Compound  Symmetry  System  Method  Remark  Result  measured
CdHgTe2  #115  -  GGA-PBEsol  doubtful  orientation-averaged linear thermal expansion coefficient αL(300 K) 5.554 ppm/K  -
face-centered cubic lanthanum metal  -  -  GGA-PBEsol  doubtful  orientation-averaged linear thermal expansion coefficient αL(300 K) 1.478 ppm/K  La (α, hexagonal, P63/mmc): linear thermal expansion coefficient 5 10⁻⁶/K
hexagonal cadmium monosulfide  -  at 1.5 GPa  GGA-PBEsol  doubtful  orientation-averaged linear thermal expansion coefficient αL(300 K) 1.770 ppm/K  CdS (hexagonal, P63mc) at ambient pressure: linear thermal expansion coefficient 4 10⁻⁶/K (300 K)
D019 Ti3Ga  -  -  GGA-PBEsol  doubtful: the k-mesh, or the interpolation on it, may be too coarse  orientation-averaged linear thermal expansion coefficient αL(300 K) 8.832 ppm/K; in-plane (⊥ c) coefficient of linear thermal expansion at 300 K 9.091 ppm/K; linear expansion coefficient α∥c at 300 K 8.314 ppm/K; macroscopic Grüneisen parameter at 300 K 1.385  -
Ti3InN  #221  -  GGA-PBEsol  doubtful: the k-mesh, or the interpolation on it, may be too coarse  orientation-averaged linear thermal expansion coefficient αL(300 K) 7.855 ppm/K; macroscopic Grüneisen parameter at 300 K 1.597  -
Cd2TeS  Cm  -  GGA-PBEsol  doubtful  orientation-averaged linear thermal expansion coefficient αL(300 K) 3.577 ppm/K  -
elemental rubidium (Rb)  #229  at 2 GPa  GGA-PBEsol  doubtful  orientation-averaged linear thermal expansion coefficient αL(300 K) 21.98 ppm/K; macroscopic Grüneisen parameter at 300 K 0.855  Rb (bcc, Im-3m) at ambient pressure: Grüneisen parameter 1.48; Rb (body-centered cubic, Im-3m) at ambient pressure: linear thermal expansion coefficient 90 10⁻⁶/K
carobbiite (potassium fluoride)  -  at 15 GPa  GGA-PBE  doubtful  orientation-averaged linear thermal expansion coefficient αL(300 K) 9.014 ppm/K; macroscopic Grüneisen parameter at 300 K 1.045  KF (Fm-3m) at ambient pressure: linear thermal expansion coefficient 34.8 10⁻⁶/K (300 K), Grüneisen parameter 1.48 (expansion)